Task: estimate the HSEsol result for rhombohedral Cu2Mg2Se2S (R3m).
Answer: cell volume per atom 17.3 Å^3/atom

Task: estimate the r²SCAN+rVV10 result for tetragonal MgHgSiS4 (I-4).
Answer: magnetization M 0.00 μB/atom

Q: What does r²SCAN+rVV10 give for cubic NaScRhAs (sodium scandium rhodium arsenide) (F-43m)?
A: The E_f is -0.63 eV atom⁻¹.

Q: What does Boltzmann equation in PET-OMAD, on a structure that the potential relaxed and DFT didn't give for orthorhombic CsBaSb (cesium barium antimonide) (Pnma) (temperature: 300)?
A: The directionally averaged lattice contribution to the thermal conductivity at 300 K (MLFF + BTE) is 0.66 W/(m·K), the BTE-calculated κ_latt in the direction of easiest heat flow at 300 K (ML interatomic potential) is 0.82 W/(m·K), the LTC in the most thermally resistive direction at 300 K from the phonon Boltzmann equation with MLIP force constants is 0.45 W/(m·K), the κL anisotropy (max/min) at 300 K from the phonon BTE with an ML potential is 1.83, the mean lattice contribution to the thermal conductivity at 300 K with all elements monoisotopic (Boltzmann equation, machine-learnt potential) is 0.66 W/(m·K) and the mean relative phonon linewidth at 300 K (BTE, machine-learning potential) is 2.7 %.

Q: What does DFT-r2SCAN give for B2 TiCo (Pm-3m)?
A: The cell volume per atom is 13.3 Å^3/atom.

Task: estimate the MEAM (force field) result for orthorhombic intermetallic CoFe (Cmmm) (+4.5% strain along [100], no Poisson relaxation).
Answer: E_strained − E_unstrained 16.39 meV atom⁻¹ and axial stress under uniaxial loading (tensile positive) 9.729 GPa

Q: What does DFT-r2SCAN give for orthorhombic Ca3InAs3 (calcium indium arsenide) (Pnma)?
A: The density is 4.21 g/cc, the E_compound − E_competing phases is -16 meV atom⁻¹ and the cohesive energy per atom is 3.66 eV atom⁻¹.

Task: estimate the DFT-PBEsol result for a 2D sheet of MnBiSbTe4.
Answer: maximum site-projected spin moment 4.134 Bohr magnetons

Q: What does DFT-HSE06 give for orthorhombic In2GaP3 (indium gallium phosphide) (Imm2)?
A: The calculated lowest direct bandgap is 1.738 eV.

Task: estimate the DFT-HSE06 result for tetragonal LiYS2 (lithium yttrium sulfide) (P4/mmm).
Answer: magnetization M 0.00 μB/atom

Task: estimate the r²SCAN+U fit to orders, Monte Carlo result for rhombohedral Ca3FeO4 (calcium iron oxide) (R-3m) (transition: Curie).
Answer: Curie temperature from exchange parameters fitted to energies of magnetic configurations 43 K

Q: What does DFT-PBE give for TiBr4 (P2/c) (no spin)?
A: The calculated min. direct gap is 1.96 eV.

Task: estimate the an optimally tuned hybrid with spin-orbit coupling result for monoclinic Ca7Hg5O6Br12 (Pm).
Answer: calculated energy band gap 5.19 eV

Q: What does r²SCAN+rVV10 give for orthorhombic RhAsTe (Pbca)?
A: The E_f is -0.58 eV atom⁻¹.

When unstrained AuIn2 (Fm-3m) is measured, the resistivity is 8 μΩ cm (295 K, quoted from Jan et al.).
Q: What does DFT-r2SCAN give for fluorite-type AuIn2 ((111) in-plane biaxial strain of +3%)?
A: The lowest ω_opt(Γ) (< 0 if imaginary) is 101.0 cm⁻¹, the phonon-limited in-plane resistivity ρab at 300 K is 9.602 μΩ-cm, the 300 K lattice-scattering resistivity along c is 9.631 μΩ-cm, the total EPC strength λ is 0.481 and the average distance an electron travels between collisions at 300 K is 12.67 nm.

Task: estimate the DFT-PBEsol result for tetragonal BaO2 (I4/mmm) (at 5 GPa).
Answer: calculated lowest direct bandgap 2.073 eV

Task: estimate the DFT-r2SCAN result for rhombohedral ordered Rb0.5K0.5Au (R-3m).
Answer: magnetization M 0.00 μB/atom

Q: What does r²SCAN+rVV10 give for rhombohedral BaAl2O(BO3)2 (R32)?
A: The density is 3.05 g/cc, the E_compound − E_competing phases is 42 meV atom⁻¹ and the cohesive energy per atom is 6.60 eV atom⁻¹.

Task: estimate the r²SCAN+rVV10 result for LiCaGaN2 (P21/c).
Answer: cell volume per atom 11.6 Å^3/atom

Q: What does DFT-HSE06 give for hexagonal NaAg(CN)2 (P63/mmc)?
A: The calculated min. direct gap is 3.87 eV.

Q: What does DFT-r2SCAN give for KScP2O6 (P63/mmc)?
A: The magnetization M is 0.00 μB/atom.

Q: What does DFT (LDA) give for cubic ZrC (+3% biaxial strain parallel to (001), zero out-of-plane strain)?
A: The lowest ω_opt(Γ) (< 0 if imaginary) is 365.1 cm⁻¹.

Q: What does DFT (LDA) give for cubic LiCu2Ge (lithium copper germanide) (Fm-3m)?
A: The E_f is -0.21 eV atom⁻¹.

Measurements on KHg2 (α, KHg2 type, orthorhombic, Imma) find a density of 7.95 g/cm³.
Task: estimate the DFT-r2SCAN result for orthorhombic intermetallic KHg2 (Fmmm).
Answer: density 7.66 g/cc, E_compound − E_competing phases 10 meV atom⁻¹, cohesive energy per atom 0.88 eV atom⁻¹ and electronic density of states at the Fermi level N(EF) 0.54 per eV per atom

Q: What does HSE06, on the structure from r²SCAN give for monoclinic LuGeF7 (P21)?
A: The high-frequency dielectric constant (HSE06) is 2.16.

Q: What does PBEsol+DMFT at 600 K with no U on the anions, paramagnetic give for rhombohedral MnSi(BO3)2 (R-3) (double counting: following, kelvin: 600)?
A: The Eg (DMFT, paramagnetic) is 4.9 eV, the largest long-lived local moment along one axis in paramagnetic DMFT is 4.8 Bohr magnetons and the largest DMFT instantaneous on-site magnetic moment (z component) is 4.86 Bohr magnetons.

Task: estimate the DFT-PBE result for kotulskite (PdTe) ((0001) in-plane biaxial strain of -0.75%).
Answer: N(E) within ~0.2 eV of EF 0.486 states/eV per atom and average vF 5.976 10⁵ m/s

Task: estimate the r²SCAN+rVV10 result for RbCo2TeO6 (C2).
Answer: incompressibility 66 GPa

Q: What does PBEsol, of the electrons alone, at long wavelengths give for cubic K2UZrO6 (potassium uranium zirconium oxide) (Fm-3m)?
A: The refractive index is 2.243 and the birefringence Δn is 0.000.

As measured, unstrained SiC (β, sphalerite, F-43m) has a band gap of 2.3 eV (298 K).
Q: What does DFT (LDA) give for 3C-SiC (F-43m) (-1.2% biaxial strain in the (001) plane)?
A: The calculated energy band gap is 1.19 eV.

Task: estimate the DFT-r2SCAN result for tetragonal TlBa2Nb3O10 (thallium barium niobium oxide) (P4/mmm).
Answer: electron density-of-states effective mass 0.88 mₑ, smallest principal value of the conduction-band effective mass tensor 0.30 mₑ, splitting between the lowest and next conduction bands at the conduction band minimum 0.50 eV, density of states effective mass of holes mdh 3.97 mₑ, smallest principal effective mass of holes 1.46 mₑ and separation ΔE between the top valence band and the next lower band at the hole band edge 0.00 eV

Experiment gives GeO2 (P42/mnm) a static permittivity of 14.5 (single crystal, in the basal plane, infrared reflectance).
Task: estimate the DFT-PBEsol result for rutile GeO2 (P42/mnm).
Answer: total (electronic + ionic) dielectric constant 13.9